{"compound": "TlV3S5", "space_group": "C2/m", "method": "DFT (r2SCAN)", "electric field gradient Vzz at Tl [×10²¹ V/m²]": -6.59, "EFG asymmetry parameter η at the Tl site": 0.90}
{"compound": "Sr2NiMoO6(101) slab", "space_group": "I4/m, #87", "method": "r2SCAN+U+rVV10", "surface energy γ [J/m2]": 1.41}
{"compound": "HfAu2", "space_group": "P6/mmm, #191", "method": "N12", "enthalpy of formation [eV/atom]": -0.40}
{"compound": "IrSbP", "space_group": "P21/c", "method": "r2SCAN + spin-orbit coupling", "r2SCAN+SOC band gap [eV]": 1.04}
{"compound": "RuIr6Ga", "space_group": "P4/mmm, #123", "system": "point defect Hg_{Ga}, sublattice concentration 1/4", "method": "DFT-PBEsol", "substitution energy E_sub [eV]": 2.32}
{"compound": "LaSc0.25Rh0.75O3", "space_group": "Pnma, #62", "system": "random solid solution", "method": "hybrid DFT (HSE06)", "theoretical E_gap [eV]": 2.42}
{"compound": "Rb2(O2)(OH)", "space_group": "Fmmm, #69", "method": "DFT (r2SCAN)", "E above hull [meV atom⁻¹]": 28, "cohesive energy per atom [eV/atom]": 3.20, "density [g/cc]": 3.55}
{"compound": "MgNi4Ga8", "space_group": "I4/mmm, #139", "method": "DFT (r2SCAN)", "imaginary part of the dielectric constant due to interband transitions at 3 eV": 14, "imaginary part of the dielectric constant due to interband transitions at 5 eV": 11}
{"compound": "GaAuBi2", "space_group": "R3m, #160", "method": "AM05", "cell volume per atom [Å^3/atom]": 31.9}
{"compound": "SrCa8Ag6", "space_group": "R-3, #148", "method": "DFT (r2SCAN)", "enthalpy of formation [eV/atom]": -0.18}
{"compound": "ScNbC2", "space_group": "R-3m", "method": "DFT (r2SCAN)", "shortest Nb–C bond length [Å]": 2.23, "shortest Sc–C bond length [Å]": 2.32}
{"compound": "IrGe2", "space_group": "Cmce, #64", "system": "start: r²SCAN", "method": "G₀W₀@r2SCAN", "G0W0 electron lifetime at 2 eV [fs]": 13.3, "single-shot GW inelastic MFP of excited electrons at 2 eV [nm]": 6.4, "hot-hole lifetime at 2 eV (G0W0) [fs]": 10.0, "inelastic mean free path (IMFP) of 2 eV holes from G₀W₀ [nm]": 3.3, "single-shot GW inelastic MFP of excited electrons at 5 eV [nm]": 1.6}
{"compound": "NaUPd6", "space_group": "P4/mmm, #123", "method": "DFT (r2SCAN)", "magnetic polarization J [T]": 0.16, "spin polarization at the Fermi level [%]": 29}
{"compound": "SrAs2O6", "space_group": "C2/c, #15", "method": "r2SCAN shifted to the HSE06 gap", "refractive index extrapolated to infinite wavelength": 1.78, "clamped-ion dielectric permittivity ε(∞)": 3.17, "refractive index at a wavelength of 589 nm": 1.80, "long-wavelength refractive-index anisotropy": 0.062, "birefringence Δn at 589 nm": 0.064, "Abbe number": 52}
{"compound": "BiH4Cl", "space_group": "P21/m", "method": "r2SCAN+rVV10 shifted to the HSE06 gap", "refractive index extrapolated to infinite wavelength": 2.75, "clamped-ion dielectric permittivity ε(∞)": 7.55, "refractive index at a wavelength of 589 nm": 2.52, "long-wavelength refractive-index anisotropy": 1.273, "birefringence Δn at 589 nm": 0.992, "threshold energy for direct absorption of 1 per micrometer [eV]": 0.84}
{"compound": "LaRuSn3", "space_group": "Pm-3n, #223", "method": "DFT (r2SCAN)", "modulus of rigidity [GPa]": 37.1, "Young's modulus E [GPa]": 98.5, "ν": 0.33, "density [g/cc]": 8.36, "bulk modulus B [GPa]": 95.1, "universal anisotropy index A^U": 0.18}
{"compound": "21H-SiC", "system": "-2% (0001) biaxial strain", "method": "r2SCAN+D3(BJ)", "cell volume per atom [Å^3/atom]": 9.9, "experimental value": "unstrained SiC (24-layer polytype, R3m): volume = 10.37 Å³/atom (diffraction)"}
{"compound": "Li2CuAs", "space_group": "P6_3/mmc, #194", "system": "hole-type charge carriers", "method": "r2SCAN + spin-orbit coupling", "remark": "The undoped crystal's own electrons and holes change the coefficient by 10 μV/K or more up to 10²¹ per cm³ at 300 K, up to 10²¹ at 600 K and up to 10²¹ at 900 K, and the second set's often at heavier doping and lower temperature too. Those values hang on the overlap, and on giving electrons and holes the same relaxation time. r2SCAN can close a real gap. HSE06 gives these bands no gap", "maximum S²σ/τ at 300 K [×10¹⁰ W/(m K² s)]": 4.8, "maximum S²σ/τ at 600 K [×10¹⁰ W/(m K² s)]": 12, "maximum S²σ/τ at 900 K [×10¹⁰ W/(m K² s)]": 20}
{"compound": "La2Si2O7", "space_group": "P1, #1", "system": "point defect Mg_{La}, 1a position with (x, y, z) = (0.06, 0.53, 0.48)", "method": "DD-RSH-CAM", "remark": "further charges may be stable", "(−/+) thermodynamic transition level above the valence band edge [eV]": 1.87, "(−/+) thermodynamic transition level below the conduction band edge [eV]": 5.99}
{"compound": "Ca5Y3S8", "space_group": "R-3m", "method": "DFT (r2SCAN)", "enthalpy of formation [eV/atom]": -2.37}
{"compound": "Hg3H2As2O8", "space_group": "C2/c", "method": "hybrid DFT (HSE06)", "theoretical E_gap [eV]": 3.48}
{"compound": "La6SbAs2Se3", "space_group": "C2/m, #12", "method": "r2SCAN+rVV10", "L* value": 59, "a* (CIELAB colour)": -7, "CIELAB b*": -2, "C* (CIELAB color)": 7}
{"compound": "YPd3/InAlP2(110) interface", "method": "r2SCAN with HSE06 band edges", "remark": "this method failed its lab check", "electron injection barrier [eV]": 1.26, "hole injection barrier [eV]": 0.97}
{"compound": "MgHf2Ir2", "space_group": "P4/mbm, #127", "method": "DFT (r2SCAN)", "D(EF) with spin-orbit interaction [per eV per atom]": 0.53, "cohesive energy with SOC [eV/atom]": 6.09}
{"compound": "Sc3Zr3MnTe2", "space_group": "P-62m, #189", "method": "DFT (r2SCAN)", "magnitude of ms(Mn) with SOC [Bohr magnetons]": 2.90, "net μ_spin (SOC) [μB per formula unit]": 3.08}
{"compound": "PbC2O4", "space_group": "C2/c, #15", "system": "+1.6% (010) biaxial strain", "method": "HSE06+BSE", "lowest direct exciton binding energy [eV]": 1.621, "BSE refractive index at 589 nm": 2.069}
{"compound": "Co3GeN", "space_group": "Cmcm, #63", "method": "DFT (r2SCAN)", "enthalpy of formation [eV/atom]": 0.06}
{"compound": "NiPt3", "space_group": "R-3m, #166", "method": "DFT (r2SCAN)", "remark": "metallic, and in good metals electrons carry most of the heat", "ratio of bulk modulus to shear modulus": 2.94, "longitudinal sound velocity vL [km s⁻¹]": 4.38, "shear-wave speed cs [km s⁻¹]": 2.12, "mean sound speed [km s⁻¹]": 2.38, "TD [K]": 291, "theoretical minimum κL [W m-1 K-1]": 0.81}
{"compound": "NiRhF6", "space_group": "R-3, #148", "system": "(0001)-plane biaxial strain: +2.4%, cell clamped out of plane", "method": "DFT (r2SCAN)", "frequency of the lowest Γ-point optical mode (negative values denote imaginary frequencies) [1/cm]": 131.7}
{"compound": "Zr6O11", "space_group": "Pmm2, #25", "method": "DFT (r2SCAN)", "largest linear electro-optic coefficient [pm/V]": 11.9, "maximum n³r [pm/V]": 184, "largest electro-optic n³r normalised to the permittivity along the field [pm/V]": 2.78}
{"compound": "Ag2CoCr2S6", "space_group": "C2/m", "method": "DFT (r2SCAN)", "enthalpy of formation [eV/atom]": -0.60}
{"compound": "Hg", "space_group": "Cmmm, #65", "method": "DFT (r2SCAN)", "D(EF) with spin-orbit interaction [per eV per atom]": 0.28}